{"compound": "NaUN2", "space_group": "R-3m", "method": "r2SCAN meta-GGA", "formation energy [eV per atom]": -1.3}
{"compound": "K2NaIrH6", "space_group": "Fm-3m", "method": "DFT-LDA", "bulk modulus [GPa]": 37}
{"compound": "AgCuVO4", "space_group": "I-4", "method": "r2SCAN+U", "mean spins with what they induce (Cu) [μB]": 1}
{"compound": "(01-12) Ba6Os2ON6 surface", "space_group": "R-3", "system": "top layer half a plane of Ba, then 2 N", "method": "r2SCAN meta-GGA", "work function [eV]": 2.0}
{"compound": "GdAu2Si2", "space_group": "I4/mmm", "method": "r2SCAN meta-GGA", "nearest neighbours (Si–Si) [Å]": 2.30, "nearest neighbours (Au–Si) [Å]": 2.55, "nearest neighbours (Gd–Si) [Å]": 3.23}
{"compound": "Cu2CdSiTe2S2", "space_group": "Fmm2", "method": "HSE06 + spin-orbit coupling", "undoped conductivity over relaxation time (a, 600 K) [×10¹⁸ per Ω m s]": 0.00012, "undoped conductivity over relaxation time (a, 900 K) [×10¹⁸ per Ω m s]": 0.011, "undoped conductivity over relaxation time (b, 600 K) [×10¹⁸ per Ω m s]": 5.2e-05, "undoped conductivity over relaxation time (b, 900 K) [×10¹⁸ per Ω m s]": 0.0042, "undoped conductivity over relaxation time (c, 600 K) [×10¹⁸ per Ω m s]": 5.6e-05, "undoped conductivity over relaxation time (c, 900 K) [×10¹⁸ per Ω m s]": 0.0045}
{"compound": "CdS2O6F2", "space_group": "P-3", "method": "r2SCAN+rVV10", "layer thickness between outermost nuclei [Å]": 6.46, "layer strain when freed [%]": -0.3, "layer spacing in the crystal [Å]": 6.89, "shortest contact between layers [Å]": 2.99}
{"compound": "Fe5Ni4Cu", "space_group": "P-1", "method": "r2SCAN meta-GGA", "magnetisation [T]": 1.77, "spin polarisation at Fermi level [%]": -58}
{"compound": "Sc3Pd5Ag", "space_group": "P6_3/mcm", "method": "r2SCAN meta-GGA", "formation energy [eV per atom]": -0.8}
{"compound": "Ba3YB24", "space_group": "P4/mmm", "method": "r2SCAN meta-GGA", "interband ε2 (0.5 eV)": 1.7, "interband ε2 (0.75 eV)": 13, "interband ε2 (1 eV)": 5.9, "interband ε2 (1.25 eV)": 1.7, "interband ε2 (1.5 eV)": 0.97, "interband ε2 (2 eV)": 1.2}
{"compound": "Ti5Mn4Au", "space_group": "P4/mmm", "method": "r2SCAN meta-GGA", "theoretical band gap with spin-orbit coupling [eV]": 0.00}
{"compound": "PbZnSe2", "space_group": "P6_3mc", "system": "2D sheet, 1 monolayer", "method": "r2SCAN+rVV10", "cleavage energy [J/m²]": 0.9}
{"compound": "ScCr6Ge6", "space_group": "Amm2", "system": "(100) surface, ending in 2 Ge over Ge and, on the other side, ending in Ge over 3 Cr", "method": "r2SCAN meta-GGA", "mean surface energy [J/m²]": 1.34, "mean tensile surface stress averaged over directions [N/m]": 1.3}
{"compound": "CoSO4", "space_group": "P3121", "method": "r2SCAN+U", "distance to the next valence band of its spin [eV]": 0.02}
{"compound": "(211) Al2GeTe surface", "space_group": "I-42d", "method": "r2SCAN+rVV10", "surface energy [J/m²]": 0.8}
{"compound": "La3Cu2Li4", "space_group": "C2/m", "method": "r2SCAN meta-GGA", "theoretical band gap [eV]": 0.0}
{"compound": "Zr2Sn3S5Se5", "space_group": "P3m1", "system": "arsenic atom occupying a selenium lattice site (site 5 of 5), substituted fraction x = 1/15", "method": "DFT-LDA", "remark": "doubtful: it includes the strain energy of another functional's geometry", "substitution energy [eV]": 2.0}
{"compound": "cubic CuCl(110)/tetragonal CuGaSe2(110) interface", "method": "r2SCAN+rVV10", "work of separation [J/m²]": 0.688, "shortest distance across [Å]": 2.31, "interface dipole [eV]": -0.0841}
{"compound": "BaPoO3", "space_group": "P2_1/m", "method": "r2SCAN meta-GGA", "energy above hull [meV/atom]": 24, "cohesive energy [eV/atom]": 4.47, "density [g/cm³]": 6.81, "formation energy with spin-orbit coupling [eV/atom]": -1.816}
{"compound": "CsRbAg", "space_group": "R3m", "method": "r2SCAN+rVV10", "formation energy [eV per atom]": 0.2}
{"compound": "AlGa2PAs2", "space_group": "I-4m2", "method": "r2SCAN meta-GGA", "lattice constant a [Å]": 3.959, "lattice constant c [Å]": 16.80, "density [g/cm³]": 4.381, "mean distance to the nearest neighbour [Å]": 2.414, "shortest distance from P to its first shell of neighbours [Å]": 2.386, "longest distance from P to its first shell of neighbours [Å]": 2.386}
{"compound": "Ca2HgBr6", "space_group": "C2/m", "system": "sheet, 4 layers", "method": "rVV10", "cleavage energy [J/m²]": 0.2}
{"compound": "(001) LaGe5 surface", "space_group": "Immm", "system": "top layer 2 Ge, then LaGe", "method": "r2SCAN meta-GGA", "surface energy [J/m²]": 0.7}
{"compound": "C6H11N3O6", "space_group": "P-1", "method": "r2SCAN+rVV10 shifted to the HSE06 gap", "refractive index at long wavelengths": 1.65, "electronic permittivity": 2.72, "refractive index at 589 nm": 1.68, "birefringence at long wavelengths": 0.327, "birefringence at 589 nm": 0.360, "Abbe number": 33}
{"compound": "K2BaSbH", "space_group": "P4/mmm", "method": "r2SCAN+rVV10", "electron density of states mass [m_e]": 0.71, "effective density of conduction states at 300 K [per cm³]": 1.5e+19, "distance to the next conduction band [eV]": 0.00, "hole mass [m_e]": 0.36, "hole density of states mass [m_e]": 0.92, "effective density of valence states at 300 K [per cm³]": 2.2e+19}
{"compound": "C4H10CaN8O6", "space_group": "P-1", "method": "r2SCAN + spin-orbit coupling", "valence spin splitting [meV]": 0.00, "valence spin splitting coefficient α [eV Å]": 0.00, "conduction spin splitting [meV]": 0.00, "conduction spin splitting coefficient α [eV Å]": 0.00}
{"compound": "Fe4GeAs3", "space_group": "R3", "method": "r2SCAN meta-GGA", "remark": "the magnetic order is undecided", "largest atomic moment [μB]": 2.84, "magnetisation [T]": 1.06, "size of the spin polarisation at Fermi level [%]": 19, "lead of parallel spins over the best other order [meV per magnetic atom]": -50}
{"compound": "non-crystalline Zr16.67Si16.67O66.67", "system": "iron atom occupying a silicon site, avg. over sites", "method": "HSE06 hybrid DFT", "remark": "this method failed its lab check; a learned potential made the glass", "effective correlation energy U (charge -1) [eV]": 2.23}
{"compound": "LiHgPd2F8", "space_group": "C2/m", "method": "r2SCAN meta-GGA", "electrons per atom (filled shells, Hg 5d)": 9.9, "band centre from the valence band top (filled shells, Hg 5d) [eV]": -5.57, "electrons per atom (filled shells, Pd 4d)": 8.1, "band centre from the valence band top (filled shells, Pd 4d) [eV]": -2.47, "electrons per atom (filled shells, F 2p)": 5.6, "band centre from the valence band top (filled shells, F 2p) [eV]": -4.55}
{"compound": "Pt3CuZn2", "space_group": "P4/mmm", "method": "r2SCAN meta-GGA", "electrons per atom (filled shells, Pt 5d)": 9.3, "band centre from the Fermi level (filled shells, Pt 5d) [eV]": -3.17, "electrons per atom (filled shells, Cu 3d)": 9.7, "band centre from the Fermi level (filled shells, Cu 3d) [eV]": -2.32, "electrons per atom (filled shells, Zn 3d)": 10, "band centre from the Fermi level (filled shells, Zn 3d) [eV]": -7.29}
{"compound": "MgV2O6", "space_group": "P-1", "method": "r2SCAN meta-GGA", "volume [Å³ per atom]": 11, "measured": "MgV2O6 (C2/m): volume 11.28 Å³/atom (diffraction)"}
{"compound": "RbLa9Ir4O24", "space_group": "I4/m", "method": "r2SCAN meta-GGA", "mean phonon frequency [cm-1]": 296, "Debye temperature of the mean phonon frequency [K]": 568, "widest phonon gap [cm-1]": 35, "zero point energy [meV/atom]": 55.1, "isochoric specific heat at 298 K [J/(g K)]": 0.312}